Calculated properties

According to HSE06, Cu2InGaTe2Se2 in C2, monoclinic has a computed direct gap E_g^dir of 0.98 eV, a computed band-gap energy (incl. SOC) of 0.81 eV and a computed SOC-corrected minimum direct gap of 0.81 eV.
At the HSE06+D3 level, the hafnium selenide HfSe2 in P-3m1, trigonal shows a computed direct gap E_g^dir of 2.06 eV, a computed band-gap energy (incl. SOC) of 0.66 eV, a density of 7.86 g/cm³ and a ΔE vs. competing phases of -169 meV atom⁻¹. As measured, HfSe2 (P-3m1) has a smallest direct gap of 2.02 eV (1T, reflectivity), a band gap of 1.1 eV and a density of 7.46 g/cm³.
At the HSE06 level, Sn3GeBr8 in R-3m shows a computed direct gap E_g^dir of 2.67 eV, a computed band-gap energy (incl. SOC) of 2.61 eV and a computed SOC-corrected minimum direct gap of 2.61 eV.
At the HSE06 level, C12H16BrNO3 in P-1 shows a computed direct gap E_g^dir of 4.90 eV and a computed band-gap energy (incl. SOC) of 4.86 eV.
According to r2SCAN, CuBS2 in Pmc2_1, orthorhombic has a computed direct gap E_g^dir of 1.68 eV. As measured, CuBS2 (I-42d) has an optical gap of 3.61 eV (at an unstated temperature, by diffuse reflectance, on a powder).
At the HSE06 level, Tl2SnAs2Se6 in P-3, trigonal shows a computed direct gap E_g^dir of 1.39 eV, a computed band-gap energy (incl. SOC) of 1.11 eV and a computed SOC-corrected minimum direct gap of 1.36 eV. Measurements on Tl2SnAs2Se6 (P-3) find a band gap of 1.08 eV (powder, diffuse reflectance).
At the r²SCAN+rVV10 level, C18H20N2Se2 in P-1, triclinic shows a computed direct gap E_g^dir of 2.39 eV.
According to HSE06, Ca3FeAlZr2SiO12 in I-42d, tetragonal has a computed direct gap E_g^dir of 4.46 eV.
At the HSE06 level, 2H-MoS2 shows a computed direct gap E_g^dir of 2.08 eV and a computed band-gap energy (incl. SOC) of 1.46 eV.
According to HSE06, the cesium cobalt titanium sulfide Cs2CoTiS4 in Fddd, orthorhombic has a computed direct gap E_g^dir of 3.24 eV.
According to r²SCANh, ordered Ga0.5Al0.5Te in Cmc2_1, orthorhombic has a computed direct gap E_g^dir of 2.44 eV, a computed band-gap energy (incl. SOC) of 2.36 eV, a density of 4.47 g/cm³ and a ΔE vs. competing phases of -3 meV atom⁻¹.
At the HSE06 level, alpha-V2O5 shows a computed direct gap E_g^dir of 4.07 eV. In experiments on it, the smallest direct gap is 2.3 eV (powder, diffuse reflectance).
According to HSE06, MgS2 in Pa-3 has a computed direct gap E_g^dir of 3.79 eV.
According to r2SCAN, Ac2O2(CN2) in P-3m1, trigonal has a computed direct gap E_g^dir of 3.84 eV and a computed band-gap energy (incl. SOC) of 3.64 eV.
At the HSE06 level, the yttrium bismuth nickel oxide YBiNi2O6 in R3, rhombohedral shows a computed direct gap E_g^dir of 2.38 eV and a computed band-gap energy (incl. SOC) of 2.27 eV.
At the HSE06 level, NaLiZn2H6 in C2/c shows a computed direct gap E_g^dir of 4.63 eV and a computed band-gap energy (incl. SOC) of 4.20 eV.
According to r²SCAN0, the cesium copper chloride Cs2CuCl4 in Pnma, orthorhombic has a computed direct gap E_g^dir of 3.94 eV.
At the HSE06 level, SrPdF4 in I4/mcm shows a computed direct gap E_g^dir of 3.61 eV and a computed band-gap energy (incl. SOC) of 3.58 eV.
According to r²SCAN+rVV10, Cs2PaIBr5 in I4mm has a computed direct gap E_g^dir of 1.27 eV and a computed band-gap energy (incl. SOC) of 1.04 eV.
According to HSE06, ZnNiSi2O6 in C2/c, monoclinic has a computed direct gap E_g^dir of 5.29 eV.
According to HSE06, the titanium chloride TiCl3 in C2/m, monoclinic has a computed direct gap E_g^dir of 2.66 eV.
According to HSE06, C5H6Br2S5 in P-1, triclinic has a computed direct gap E_g^dir of 2.31 eV and a computed band-gap energy (incl. SOC) of 2.31 eV.
According to HSE06, the barium ruthenium hydride Ba2RuH6 in Fm-3m, cubic has a computed direct gap E_g^dir of 3.43 eV and a computed band-gap energy (incl. SOC) of 3.15 eV.
According to HSE06+D3, B3 MgSe has a computed direct gap E_g^dir of 3.82 eV, a density of 3.40 g/cm³ and a ΔE vs. competing phases of 92 meV atom⁻¹. In the lab, MgSe (F-43m) shows a band gap of 4.05 eV (zinc blende, 300 K). In the lab, MgSe (rock salt, Fm-3m) shows a density of 4.21 g/cm³.